Computed values

Crystal; Symmetry; Case; Method; Remark; Result; experiment
Bi₆O₁₂Se; R3̄, no. 148; Pb on the Bi site; r2SCAN with HSE06 band edges; -; "charge-state transition level (-1/+1) referenced to the VBM 1.10 eV; charge-state transition level (-1/+1) under the CBM 1.92 eV"; -
BrI₂NbO; C2, no. 5; -; r2SCAN+rVV10; -; atomic volume 29.8 Å3/atom; -
rhombohedral Sb (0001) on orthorhombic Rb₂P₃ (111); -; -; r2SCAN+rVV10; this method failed a lab check: work of separation; work of separation 0.295 J m-2; -
Al₃Ni₂U; P6/mmm, no. 191; -; DFT-r2SCAN; metallic, and in good metals electrons carry most of the heat; "bulk modulus divided by modulus of rigidity 1.39; longitudinal sound velocity 5.65 km s⁻¹; shear-wave speed cs 3.43 km s⁻¹; average speed of sound 3.79 km s⁻¹; Debye characteristic temperature 451 K; minimum lattice thermal conductivity κ_min 1.1 W/(m K)"; -
Hf₂Ni₂Pd; P4/mbm, no. 127; -; DFT-r2SCAN; -; bulk resistivity times mean free path along the axis where the product is largest 18.1 ×10⁻¹⁶ Ω m²; -
FeGa₁₈MgNb₄; Cmmm, no. 65; double counting: fixed, bands: r2scan, kelvin: 600; r2SCAN+DMFT at 600 K with a fixed double counting; -; DMFT magnetic-ion character of the band-edge states (lesser of the two edge values, 0 if there is no gap or a broad band defines it) 0.00 %; -
Hf2Ru3Sb2; R3m; -; DFT-r2SCAN; -; "F_vib(50 K) 30 meV per atom; F_vib(100 K) 26 meV per atom; F_vib(200 K) 8 meV per atom; F_vib(298 K) -21 meV per atom; F_vib(600 K) -154 meV per atom; F_vib(1000 K) -390 meV per atom"; -
Cu₂GeSnY₂; P6̄m2, no. 187; -; DFT-PBEsol; -; frequency of the lowest Γ-point optical mode (negative values denote imaginary frequencies) -81.97 cm⁻¹; -
HoP₅; P2₁/m, no. 11; -; DFT-r2SCAN; -; "αe 0.216; polaronic binding energy of a conduction electron 5.3 meV; electron polaron effective mass 0.52 mₑ; αh 0.238; Eb (hole polaron) 5.8 meV; effective mass of the hole polaron 0.68 mₑ"; -
TiV2O6; P21/m; -; DFT-r2SCAN; -; "modulus of rigidity 121 GPa; elastic modulus 303 GPa"; -
S₂Sc₄Te; Cmcm, no. 63; -; DFT-r2SCAN; -; K0 89 GPa; -
BiCe₂Cs₃Se₆; C2/m, no. 12; -; r2SCAN+rVV10; -; "energy above the ground-state hull 0.0 meV per atom; cohesive energy per atom 4.14 eV atom⁻¹; density 5.46 g cm⁻³"; -
C₄H₁₀Cl₂N₁₀Zn; C2/c, no. 15; ε_biax = +3.6% in the (001) plane; rVV10; -; atomic volume 11.3 Å3/atom; unstrained C4H10Cl2N10Zn (C2/c): volume = 11.06 Å³/atom (120 K, diffraction)
ScZnZr; I4mm, no. 107; -; DFT-r2SCAN; -; "abs. cross section per particle volume (small sphere in water, 400–700 nm) 16 μm²/μm³; abs. cross section per particle volume (small sphere in water, 700–1350 nm) 5.5 μm²/μm³"; -
CaAuGaO4; P212121; -; DFT-r2SCAN; -; enthalpy of formation -1.77 eV atom⁻¹; -
(C₆H₈N₄)Cl₂; C2/m, no. 12; -; r2SCAN+rVV10; -; "pressure derivative of the band gap -163 meV/GPa; calculated volume deformation potential of the band gap aV 2.04 eV; calculated slope of the minimum direct gap vs. ln(V/V0) 1.86 eV; bulk modulus (K) 12.5 GPa"; -